DFT results

At the optB86b-vdW level, monoclinic TcW<sub>2</sub>AsSe<sub>5</sub> [No. 8] shows a calculated density of 8.51 g/cc.
According to r2SCAN+rVV10, monoclinic FeNiSe<sub>4</sub> [No. 14] has a calculated density of 7.05 g/cc, an energy relative to competing phases of 7 meV per atom and a crystal binding energy relative to isolated atoms of 3.78 eV/atom.
According to r2SCAN+D4, monoclinic bromine nitrate [No. 11] has a calculated density of 2.67 g/cc and an energy relative to competing phases of 81 meV per atom.
According to r2SCAN+U, Mg3MoO6 [R-3] has a calculated density of 4.06 g/cc and an energy relative to competing phases of 58 meV per atom.
According to r2SCAN+rVV10, rhombohedral CaTiB<sub>2</sub>O<sub>6</sub> [No. 148] has a calculated density of 3.30 g/cc and a crystal binding energy relative to isolated atoms of 6.77 eV/atom.
At the r2SCAN+rVV10 level, orthorhombic NbLiCs<sub>2</sub>O<sub>4</sub> [No. 36] shows a calculated density of 4.50 g/cc, an energy relative to competing phases of 5 meV per atom and a crystal binding energy relative to isolated atoms of 5.17 eV/atom.
At the DFT (PBEsol) level, K3PtH6 [P-3m1] shows a calculated density of 2.64 g/cc and a N(E<sub>F</sub>) of 0.10 per eV per atom.
At the DFT (PBEsol) level, hexagonal AuBaP [No. 194] shows a calculated density of 8.165 g/cc, an avg. NN distance r<sub>NN</sub> of 2.804 Å, an a of 4.356 Å, a c-axis length of 9.039 Å and an average of the 3 shortest interatomic distances from the P site of 2.515 Å. In experiments on it, a = 4.407, c = 8.998 Å (diffraction).
According to r2SCAN+rVV10, alpha-MoCl3 [C2/m] has a calculated density of 3.70 g/cc and a crystal binding energy relative to isolated atoms of 3.75 eV/atom. Experimentally, it has a density of 3.74 g/cm³ (α).
According to DFT (PBE), cubic ZnCo [No. 221] has a calculated density of 8.66 g/cc, an energy relative to competing phases of 97 meV per atom, a crystal binding energy relative to isolated atoms of 3.02 eV/atom and a N(E<sub>F</sub>) of 1.75 per eV per atom.
According to DFT (r2SCAN), monoclinic Ti<sub>2</sub>Sr<sub>3</sub>Li<sub>4</sub>N<sub>6</sub> [No. 12] has a calculated density of 3.80 g/cc, an energy relative to competing phases of 57 meV per atom and a crystal binding energy relative to isolated atoms of 4.42 eV/atom.
According to DFT (r2SCAN), Li2PdCuH6 [Fm-3m] has a calculated density of 3.96 g/cc, an energy relative to competing phases of 42 meV per atom, a crystal binding energy relative to isolated atoms of 2.72 eV/atom and a N(E<sub>F</sub>) of 0.13 per eV per atom.
At the r2SCAN+rVV10 level, Mg4OF6 [P63mc] shows a calculated density of 3.42 g/cc, an energy relative to competing phases of 189 meV per atom and a crystal binding energy relative to isolated atoms of 4.93 eV/atom.
According to DFT (r2SCAN), BaPaRhIr [Pmmn] has a calculated density of 10.39 g/cc, a crystal binding energy relative to isolated atoms of 5.92 eV/atom and a N(E<sub>F</sub>) of 0.94 per eV per atom.
At the rev-vdW-DF2 level, KNaH2 [I41/amd] shows a calculated density of 1.46 g/cc and an energy relative to competing phases of 33 meV per atom.
According to r2SCAN+rVV10, cubic GaAgCs<sub>2</sub>Cl<sub>6</sub> [No. 225] has a calculated density of 4.13 g/cc, an energy relative to competing phases of 11 meV per atom and a crystal binding energy relative to isolated atoms of 3.27 eV/atom.
According to DFT (r2SCAN), tetragonal NiYB<sub>4</sub> [No. 139] has a calculated density of 5.28 g/cc, an energy relative to competing phases of -32 meV per atom, a crystal binding energy relative to isolated atoms of 6.22 eV/atom and a N(E<sub>F</sub>) of 0.28 per eV per atom.
According to r2SCAN+rVV10, triclinic MoNbTaSe<sub>6</sub> [No. 1] has a calculated density of 7.23 g/cc, an energy relative to competing phases of 19 meV per atom, a crystal binding energy relative to isolated atoms of 5.03 eV/atom and a N(E<sub>F</sub>) of 0.66 per eV per atom.
At the DFT (PBEsol) level, fluorite-type LaH2 [Fm-3m] (+2% biaxial strain in the (001) plane) shows a calculated density of 5.263 g/cc, an avg. NN distance r<sub>NN</sub> of 2.436 Å, a minimum first-shell distance around La of 2.436 Å, a largest La–ligand distance in the first coordination shell of 2.436 Å and an out-of-plane strain ε<sub>⊥</sub> for the (001) orientation of -2.418 %. Experiment gives unstrained LaH2 (fcc, Fm-3m) a density of 5.14 g/cm³.
At the DFT (PBE) level, rhombohedral strontium nitride bromide [No. 166] shows a calculated density of 4.452 g/cc, an avg. NN distance r<sub>NN</sub> of 2.808 Å, an a of 3.956 Å, a c-axis length of 22.22 Å and an average of the 6 shortest interatomic distances from the Br site of 3.285 Å. In the lab, it shows a = 3.932, c = 21.838 Å (diffraction).
According to r2SCAN+U, Li2WTcO6 [R3] has a calculated density of 6.44 g/cc and an energy relative to competing phases of 35 meV per atom.
According to r2SCAN+U, hexagonal Fe<sub>3</sub>RbO<sub>6</sub> [No. 176] has a calculated density of 3.83 g/cc and an energy relative to competing phases of 98 meV per atom.
According to DFT (r2SCAN), tetragonal Ag<sub>2</sub>BaO<sub>4</sub> [No. 88] has a calculated density of 6.55 g/cc, an energy relative to competing phases of -90 meV per atom and a crystal binding energy relative to isolated atoms of 3.81 eV/atom.
At the DFT (r2SCAN) level, MgAuIn [P-62m] shows a calculated density of 9.12 g/cc, an energy relative to competing phases of 69 meV per atom, a crystal binding energy relative to isolated atoms of 2.91 eV/atom and a N(E<sub>F</sub>) of 0.37 per eV per atom.